Calculated properties

HSE06 gives cubic NaPbIrH6 (F-43m) a calculated smallest direct gap of 2.965 eV.
optB88-vdW predicts that orthorhombic YTeI (Pmmn) has a lowest optical-branch frequency at the BZ center (negative for an imaginary mode) of 41.64 1/cm.
r2SCAN gives Ti4RuRh3 (P4/mmm) a shear modulus of 45.2 GPa, an elastic modulus of 127 GPa, a transverse contraction ratio of 0.40, a ρ_calc of 8.52 g/cm^3, a K of 211 GPa and a universal anisotropy index (5G_V/GR + KV/KR − 6) of 3.0.
HISS predicts that a neutral interstitial B atom in tetragonal Pd2CuIn (P4/mmm) (32-atom cell) has a DOS near EF (about ±0.4 eV) of 0.225 states/eV per atom.
HSE06 predicts that hexagonal BaCa (P63/mmc) (on the lattice of BaSr) has a DOS near EF (about ±0.2 eV) of 1.333 states/eV per atom and a Fermi velocity averaged over the Fermi surface of 2.887 10⁵ m/s.
r2SCAN+DMFT at 600 K with a fixed double counting gives Ti4GaC3 MAX phase a magnetic-ion contribution to the states at the poorer edge of the DMFT gap (0 if there is no gap or a wide band sets it) of 0.00 %.
r2SCAN+U predicts that trigonal GdCrTeO6 (P-31c) (at 600 K) has an intragranular κ_lat along the a axis (grain size 100 nm) of 4.3 W/m·K, a grain-interior phonon thermal conductivity parallel to b at 100 nm grain size of 4.3 W/m·K and a single-grain lattice thermal conductivity κl (c axis, 100 nm grain) of 3.3 W/m·K.
r2SCAN predicts that orthorhombic Ca11GaP9 (Iba2) has an effective mass of electrons along the crystallographic b axis of 1.0 m_0, an electron effective mass along c of 1.9 m_0 and an electron effective mass me* along the a direction of 19 m_0.
In the lab, KNb3O8 (Cmcm) shows an optical gap of 3.7 eV (at an unstated temperature, on a powder). PBE0 gives orthorhombic KNb3O8 (Cmcm) (on the r2SCAN structure) a calculated band-gap energy of 4.88 eV.
r2SCAN with spin–orbit coupling gives CaAl2Si2 (P-3m1) (remark: The undoped crystal's own electrons and holes change the coefficient by 10 μV/K or more up to 10²⁰ per cm³ at 300 K, up to 10²⁰ at 600 K and up to 10²¹ at 900 K, and the second set's often at heavier doping and lower temperature too. Those values, of which some even have their sign reversed, hang on the overlap, and on giving electrons and holes the same relaxation time. r2SCAN can close a real gap. HSE06 gives these bands no gap) an intrinsic Saa(300 K) of -36 μV K⁻¹, an intrinsic Saa(600 K) of -53 μV K⁻¹, an intrinsic Saa(900 K) of -62 μV K⁻¹, a thermoelectric power of the undoped crystal parallel to the c axis at room temperature of 37 μV K⁻¹, a thermoelectric power of the undoped crystal parallel to the c axis at 600 K of 63 μV K⁻¹ and a thermoelectric power of the undoped crystal parallel to the c axis at 900 K of 70 μV K⁻¹.
r2SCAN gives the complex formed by a Si-for-Ga substitution and a Si-for-Ga substitution in 3C-GaP a transition level ε(+2/+1) measured from the VBM of 1.39 eV and a transition level ε(+1/0) measured from the VBM of 1.73 eV.
r2SCAN predicts that orthorhombic Sc7In3N2 (Cmmm) has an rms displacement u_rms of N along [100] at T = 298 K of 0.071 Å, an rms displacement of N along the b axis at 298 K of 0.073 Å and a 298 K rms displacement ⟨u_c²⟩^(1/2) of nitrogen atoms of 0.067 Å.